HSE run on Tl2Bi2SnO6 (P-3) finished: theoretical bandgap = 2.27 eV
r²SCAN+rVV10 run on tetragonal LiAgGa2S4 (I-4) finished: theoretical bandgap = 2.56 eV
HSE run on tetragonal InAl4Sb5 (I-4), in the unit cell of GaAl4Sb5 finished: theoretical bandgap = 1.71 eV
HSE run on ZrPtSi2 (Cmcm), (001) surface, 7.8 Å film finished: theoretical bandgap = 0.00 eV
r²SCAN run on pyrite-type MgF2 finished: theoretical bandgap = 8.03 eV; vs experiment: MgF2 (P42/mnm): optical gap 11.8 eV (single crystal)
r²SCAN run on TaMnRu2 (P4/mmm) finished: theoretical bandgap = 0.00 eV
vdW-DF-cx run on n = 2 Ruddlesden–Popper Sr3Ti2O7, (110) in-plane biaxial strain of -4.5% finished: theoretical bandgap = 1.82 eV; vs experiment: unstrained Sr3Ti2O7 (I4/mmm): band gap 3.14 eV (powder, UV-visible diffuse reflectance)
M06-2X run on rhombohedral Rb2K2CdP2 (R-3m) finished: theoretical bandgap = 2.75 eV
GGA-PBEsol run on Cu2InBi2 (P21/m), on the lattice of Au2InBi2 finished: theoretical bandgap = 0.00 eV
r²SCAN run on triclinic Ta2AsP3 (P1) finished: theoretical bandgap = 0.00 eV
HSE06@PBE run on α-GaF3 finished: theoretical bandgap = 7.32 eV; vs experiment: band gap 9.6 eV (rhombohedral)
HSE run on cubic Ni3CrTe4 (P-43m) finished: theoretical bandgap = 0.00 eV